Simulation summary

Within r2SCAN+rVV10, the LaMg (111)/cubic HfO2 (111) interface, lattice match 3 is found to have a closest atomic contact across the interface of 2.01 Å and an interface dipole Δ of 0.217 eV.
Within r2SCAN meta-GGA, the K-Na-In compound KNa8In4 (#139) is found to have an atomic volume of 31.6 A^3/atom.
Holes in the valence band of scandium tungsten oxide Sc2WO6 (#136) was studied in r2SCAN + spin-orbit coupling, where its Seebeck coefficient S at T = 900 K and doping concentration 1e+18 cm⁻³ equals 728 μV/K, its Seebeck coefficient S at T = 900 K and doping concentration 1e+19 cm⁻³ equals 530 μV/K, its Seebeck coefficient S at T = 900 K and doping concentration 1e+20 cm⁻³ equals 333 μV/K and its Seebeck coefficient S at T = 900 K and doping concentration 1e+21 cm⁻³ equals 149 μV/K.
the manganese scandium oxide MnScO3 (#14) was studied in HSE06 hybrid DFT, where its ε_inf equals 5.01, its optical refractive index equals 2.24, its optical birefringence equals 0.190, its reflectivity below the band gap equals 0.146 and its electronic part of the polarisability (αel) equals 7.20 Å³ per formula unit.
Within r2SCAN meta-GGA, Heusler MnRh2Sn (#225) is found to have an atomic volume of 15.3 A^3/atom. As measured, it has a volume of 15.20 Å³/atom (diffraction).
the Cu-Au-Zn compound Cu2Au12Zn5 (#12) was studied in r2SCAN meta-GGA, where its ρλ along the worst axis equals 16.8 ×10⁻¹⁶ Ω m².
The (110) surface plane of hafnium niobium carbide Hf4NbC4 (#87) (terminated by a half layer of Nb, with HfC beneath) was studied in r2SCAN meta-GGA, where its surface energy per unit area equals 2.71 J m-2.
the ruthenium technetium oxide RuTcO4 (#113) was studied in SCAN, where its ρ equals 6.78 g cm⁻³.
the Sc-Ru-Cu compound Sc2RuCu (#123) was studied in r2SCAN meta-GGA, where its imaginary part of the interband dielectric function at 3 eV equals 10 and its imaginary part of the interband dielectric function at 5 eV equals 8.7.
Within r2SCAN and HSE06, O6RuSbZn (#102) is found to have an effective e33 along the optimum direction of 0.31 C m⁻², a maximum longitudinal piezoelectric strain constant of 0.9 pC/N, a maximum piezoelectric strain constant in shear of 0.9 pC/N, a magnitude of the piezoelectric charge constant under hydrostatic pressure of 0.4 pC/N, a largest longitudinal open-circuit electric field per unit uniaxial stress of 5.3 mV m/N and a largest electromechanical coupling k_t² of 0.1 %.
La2Pt2O7 (Fd-3m) was studied in r2SCAN shifted to the HSE06 gap + spin-orbit coupling, where its α at 589 nm (direct transitions only) equals 0.00 per μm and its ideal solar cell efficiency for a 0.5 μm thick absorber with direct absorption only equals 4.4 %.
Within r2SCAN meta-GGA, the Ca-Pt-Ag compound Ca2Pt2Ag (#15) is found to have a CIELAB lightness of 73, an a* coordinate in CIELAB color space of 0.00, a CIELAB b* (+ yellow, − blue) of 0.00 and a chroma (C*ab) of 0.00.